{"formula": "Cu₉Mg₂Sc", "sg": "R3̄m, No. 166", "xc": "r²SCAN", "interband imaginary permittivity ε″ at 3 eV": 8.1, "interband imaginary permittivity ε″ at 5 eV": 4.7}
{"formula": "LaN₃Zn₃", "sg": "P6₃/mmc, No. 194", "case": "300 K", "xc": "r²SCAN", "3rd-order/2nd-order force ratio in percent for thermal displacements with classical statistics": 18, "4ph percentage of the scattering rate of heat-carrying modes": 10, "off-diagonal contribution to lattice thermal conductivity in percent": 12}
{"formula": "SSe₅Ti₄", "sg": "C2/m, No. 12", "xc": "r²SCAN", "interband imaginary permittivity ε″ at 3 eV": 7.7, "interband imaginary permittivity ε″ at 5 eV": 7.0}
{"formula": "MgMnCl6", "sg": "C2", "xc": "r2SCAN+U+rVV10", "principal component of the electric field gradient at the magnesium site [×10²¹ V/m²]": 0.31, "EFG asymmetry parameter η at the Mg site": 0.41, "Mg NQCC (absolute value) [MHz]": 1.51, "highest Mg NQR frequency [MHz]": 0.439, "principal component of the electric field gradient at the manganese site [×10²¹ V/m²]": -0.47, "EFG asymmetry parameter η at the Mn site": 0.24}
{"formula": "GeMnSr", "sg": "P4/nmm, No. 129", "xc": "r2SCAN+rVV10", "mean onsite force constant of the strontium atoms [N/m]": 72, "mean onsite force constant of the manganese atoms [N/m]": 90, "mean onsite force constant of the germanium atoms [N/m]": 98}
{"formula": "CuSeTl", "sg": "P4/nmm, No. 129", "xc": "r2SCAN+rVV10", "a [Å]": 4.022, "unit-cell parameter c [Å]": 8.307, "theoretical density [g/cm³]": 8.573, "average nearest-neighbor distance ⟨d_NN⟩ [Å]": 2.727, "mean interlayer distance [Å]": 8.307, "experiment": "a = 4.087, c = 8.195 Å (X-ray diffraction)"}
{"formula": "CaMgO₇P₂", "sg": "P1̄, No. 2", "case": "point defect Hᵢ, at the allowed chemical potentials that minimize its formation energy", "xc": "r2SCAN with HSE06 band edges", "E_f(q = +1, E_F = E_VBM) [eV]": -2.11, "E_f(q = -1, E_F = E_VBM) [eV]": 6.47}
{"formula": "orthorhombic CaBr₂(110)/tetragonal Si₃Ge(112) [diamond structure (110)] interface", "xc": "r2SCAN+rVV10 with HSE06 band edges", "valence band offset ΔE_v (positive if lower in Si₃Ge) [eV]": -2.63, "conduction band offset ΔE_c (positive if lower in Si₃Ge) [eV]": 2.43}
{"formula": "Ge₅Mn₃Zn₂", "sg": "Aem2, No. 39", "xc": "r²SCAN", "largest local moment [μ_B]": 3.29, "μ_0M [T]": 0.00, "modulus of the electron spin polarization P(E_F) [%]": 0.00}
{"formula": "SnSr₄Te₅", "sg": "I4/mmm, No. 139", "case": "119Sn Mössbauer spectrum", "xc": "r2SCAN+rVV10", "Sn isomer shift relative to CaSnO₃ or SnO₂ [mm/s]": 3.70, "quadrupole splitting ΔE_Q of Sn [mm/s]": -0.09, "principal component of the electric field gradient at the tin site [×10²¹ V/m²]": 1.13, "EFG asymmetry parameter η at the Sn site": 0.00}
{"formula": "A15 Mo3Al", "sg": "Pm-3n", "case": "(110) surface, ending in Mo over Mo and Mo", "xc": "r²SCAN", "work function [eV]": 3.88}
{"formula": "NiS₂Se₄V₂", "sg": "C2/m, No. 12", "xc": "r2SCAN+rVV10", "mean Ni Bader volume [Å³]": 12.1, "mean V Bader volume [Å³]": 9.0, "mean Se Bader volume [Å³]": 23.8, "mean S Bader volume [Å³]": 21.7}
{"formula": "AgBaO₉P₃", "sg": "P2₁2₁2₁, No. 19", "xc": "r²SCAN", "Bader partial charge averaged over Ag sites [e]": 0.76, "Bader partial charge averaged over Ba sites [e]": 1.73, "Bader partial charge averaged over P sites [e]": 3.85, "Bader partial charge averaged over O sites [e]": -1.56}
{"formula": "C₃Sc₂Y₂", "sg": "C2/m, No. 12", "xc": "r²SCAN", "interband imaginary permittivity ε″ at 0.5 eV": 4.0, "interband imaginary permittivity ε″ at 0.75 eV": 6.0, "interband imaginary permittivity ε″ at 1 eV": 16, "interband imaginary permittivity ε″ at 1.25 eV": 14, "interband imaginary permittivity ε″ at 1.5 eV": 11, "interband imaginary permittivity ε″ at 2 eV": 11}
{"formula": "La₄SiZn", "sg": "F4̄3m, No. 216", "xc": "r²SCAN", "number of electrons outside the atoms per formula unit": 0.21}
{"formula": "AlCo₂Ni", "sg": "P4/mmm, No. 123", "case": "-2% axial strain in the [110] direction", "xc": "HSE", "calculated band gap [eV]": 0.00}